Crystal & Space group & Case & Functional & Remark & Result & lab value \\
\hline
Co2 Ga1 Mo1 & P4/mmm & - & r2SCAN & - & field gradient Vzz (Co) 0.81 ×10²¹ V/m²; field gradient's asymmetry (Co) 0.00; quadrupole coupling size (Co) 8.24 MHz; highest NQR line (Co) 1.77 MHz; field gradient Vzz (Mo) 3.93 ×10²¹ V/m²; field gradient's asymmetry (Mo) 0.00 & - \\
cubic ZrOS & - & holes in the valence band & HSE06+SOC & - & Seebeck coefficient at 300 K (doping 1e+18 per cm³) 546 μV/K; Seebeck coefficient at 300 K (doping 1e+19 per cm³) 350 μV/K; Seebeck coefficient at 300 K (doping 1e+20 per cm³) 169 μV/K; Seebeck coefficient at 300 K (doping 1e+21 per cm³) 66 μV/K & - \\
La2SiTe & P63/mmc & - & r²SCAN+rVV10 & - & states at the Fermi level 0.071 per eV per atom & - \\
As2 Se2 Te1 & R$\bar{3}$m & - & r²SCAN+rVV10 & - & energy above hull 72 meV/atom; cohesive energy 2.83 eV/atom; density 5.87 g/cm³; formation energy with spin-orbit coupling -0.018 eV/atom & - \\
Al2 Se3 & Cc & - & r2SCAN & - & powder d 12.6 pm/V; largest d with pump and harmonic polarised alike 19.1 pm/V; Miller ratio 0.138 pm/V & - \\
H6 K2 O6 Pb1 & R$\bar{3}$ & n-type conduction & r²SCAN+SOC & - & Seebeck coefficient at 600 K (doping 1e+18 per cm³) -495 μV/K; Seebeck coefficient at 600 K (doping 1e+19 per cm³) -300 μV/K; Seebeck coefficient at 600 K (doping 1e+20 per cm³) -126 μV/K & - \\
O6 Pb1 Sn1 Sr2 & P2$_1$/c & (010) slab, 5.9 Å slab & r2SCAN & - & surface ionization energy 5.50 eV & - \\
B1 Li1 O2 & Pnma & - & r2SCAN & - & formation energy -2.54 eV per atom & B1 Li1 O2 (P21/c): formation enthalpy -246.7 kcal/mol (298 K) \\
Pd3 Pt1 S4 & P4$_2$/m & n-type conduction & r²SCAN+SOC & The undoped crystal's own electrons and holes change the coefficient by 10 μV/K or more up to 10¹⁹ per cm³ at 300 K, up to 10²⁰ at 600 K and up to 10²⁰ at 900 K, and the second set's often at heavier doping and lower temperature too. Those values hang on the gap, and on giving electrons and holes the same relaxation time. r2SCAN usually makes a gap too narrow. HSE06 gives these bands a gap of 0.76 eV & highest power factor over relaxation time (with a coefficient of at least 100 microvolt per K, 300 K) 3.3 ×10¹⁰ W/(m K² s); highest power factor over relaxation time (with a coefficient of at least 100 microvolt per K, 600 K) 17 ×10¹⁰ W/(m K² s) & - \\
YIn on F-terminated diamond(110) & - & - & r²SCAN with HSE06 band edges & this method failed its lab check & electron barrier 1.94 eV; hole barrier 3.35 eV & - \\
S1 Se3 V2 & Pmn2$_1$ & - & PBEsol+DMFT & - & largest lasting moment of a d shell in the paramagnet 0.690 μB; largest instantaneous moment of a d shell 1.923 μB; mass enhancement of the quasiparticles 1.641 & - \\
K3Sm2SbTe6 & C2/m & - & r²SCAN+rVV10 shifted to the HSE06 gap & 4f levels left out & calculated onset above band gap 0.12 eV; onset of direct absorption at 10 per μm 2.54 eV; direct absorption at 589 nm 0.00 per μm; efficiency of an ideal solar cell 0.5 μm thick by direct absorption 11.7 % & - \\
La2TeO6 & P21/c & - & r2SCAN & - & distance to the next valence band 0.00 eV & - \\
Co2 Ge4 La3 & C2/m & - & PBEsol & - & density of states within about 0.2 eV of the Fermi level 0.589 states/eV per atom; shear modulus (Hill average) 49.93 GPa; Young's modulus (Hill average) 126.7 GPa; Poisson's ratio (Hill average) 0.269; longitudinal speed of sound in a polycrystal 4.605 km/s; transverse speed of sound in a polycrystal 2.588 km/s & - \\
Fe4 Pd1 Zr1 & F$\bar{4}$3m & - & HSE06 & - & lowest optical phonon at the zone centre (negative if imaginary) 96.60 cm⁻¹ & - \\
Hf6Co2Pt & Immm & - & r2SCAN & - & formation energy -0.41 eV per atom & - \\
C$_2$H$_6$CoO$_6$ & P2$_1$/c & - & r²SCAN+U+rVV10 & - & elastic constant (C46) -2.4 GPa & - \\
Cd3 S2 Se4 Zn3 & Pm & biaxial ε$_∥$ = -0.8%, (001) plane & r2SCAN & - & volume 24.3 Å³ per atom & - \\
Cr1 O5 P1 & P4/n & - & r²SCAN+rVV10, with HSE06's ε∞ & - & highest vibration at Γ, with the longitudinal shift 1216 cm⁻¹ & - \\
Ag1 Gd1 S2 & I4$_1$md & - & PET-OMat-S (machine-learned potential) & - & formation energy -1.33 eV per atom & - \\
defect chalcopyrite MnGa$_2$Se$_4$ & - & - & HSE06 & - & formation energy -0.83 eV per atom & - \\
Rb$_2$C$_6$O$_4$Br$_2$·2H$_2$O & P2$_1$/c & (11$\bar{1}$) slab, Br (out of BrH) termination above half a layer of Rb$_2$O$_2$, H (out of BrH) and OH & r²SCAN+rVV10 & - & surface energy 0.31 J/m² & - \\
Ge1 Si3 Sr4 & Pmm2 & - & r2SCAN & - & unscreened plasma energy of free electrons 2.23 eV; least unscreened plasma energy over polarisations 1.36 eV; lowest plasmon 12.10 eV; sunlight absorbed by an opaque piece 63 %; daylight through a 10 nm film 33 %; width of hyperbolic range 0.00 eV & - \\
La2 S5 Zr1 & Pnma & - & LDA & - & volume 20.6 Å³ per atom & volume 21.71 Å³/atom (100 K, diffraction) \\
Mn2 Nb1 S6 & C2/m & - & r2SCAN & - & formation energy -0.86 eV per atom & - \\
P6222 NbSi2(0001) on Cmce KO(111) & - & - & r²SCAN+rVV10 with HSE06 band edges & this method failed a lab check: a barrier's change between two metals on one substrate & electron barrier 2.69 eV; hole barrier 1.55 eV & - \\
F1 Li1 Mn1 O4 P1 & P$\bar{1}$ & - & HSE06 & - & calculated band gap 3.12 eV & - \\
As3 Pb1 Pd4 Sr2 & P$\bar{4}$m2 & - & r2SCAN & - & formation energy -0.76 eV per atom & - \\
Au1 Ba1 O2 & R$\bar{3}$m & (11$\bar{2}$0) slab, 8.4 Å slab & PBEsol & - & surface energy 0.38 J/m² & - \\
Cl1 O2 Sb1 Sr1 & Cmcm & - & r2SCAN & - & vibrational free energy (50 K) 46 meV/atom; vibrational free energy (100 K) 43 meV/atom; vibrational free energy (200 K) 28 meV/atom; vibrational free energy (298 K) 4 meV/atom; vibrational free energy (600 K) -111 meV/atom; vibrational free energy (1000 K) -321 meV/atom & - \\
KNa2SbCl6 & R3 & - & r²SCAN+rVV10 & - & energy above hull 35 meV/atom; cohesive energy 3.12 eV/atom; density 2.53 g/cm³; formation energy with spin-orbit coupling -1.734 eV/atom & - \\
Bi2 Rh1 Sr1 & P4/nmm & - & r²SCAN+rVV10 & - & formation energy -0.58 eV per atom & - \\